First-principles data

With r2SCAN+rVV10, we obtain for ScCu4In (F-43m) (+1.6% uniaxial strain along [001]) a V/N of 14.3 A^3/atom.
With r²SCAN, we obtain for MgZn3Te4 (I-42m) a V/N of 29.8 A^3/atom.
Calculations on B2AsP (Pmc21) with PET-OMat-S (machine-learned potential) yield a V/N of 12.8 A^3/atom.
With r²SCAN, we obtain for Ca7SnN6 (Ibam) a V/N of 16.9 A^3/atom.
With r2SCAN+U, we obtain for SrFe3(P2O7)2 (P21/c) a V/N of 11.9 A^3/atom.
Calculations on Bi3SbAs2 (Cm) with r²SCAN yield a V/N of 30.8 A^3/atom.
With r²SCAN, we obtain for TbCd2 (P6/mmm) a V/N of 24.2 A^3/atom. When it is measured, the volume is 23.96 Å³/atom (diffraction).
Calculations on FeRuP2 (Imm2) with SevenNet-l3i5 (machine-learned potential) (remark: doubtful: it relaxed to a cell whose proportions differ from the given one's by over 8%) yield a V/N of 12.3 A^3/atom.
With PBEsol, we obtain for Mn2AlSi (I4/mmm) (spins alternating (100) planes) a V/N of 12.0 A^3/atom.
Calculations on Ti2ZnSn (P4/mmm) with rMS-RPBEl yield a V/N of 17.4 A^3/atom.
Calculations on C8H5ClN4 (P-1) (+0.5% biaxial strain in the (001) plane) with rVV10 yield a V/N of 11.1 A^3/atom. In experiments on unstrained C8H5ClN4 (P-1), the volume is 11.48 Å³/atom (187 K, diffraction).
Calculations on Zr2CuSi2 (C2/m) with r²SCAN yield a V/N of 16.3 A^3/atom.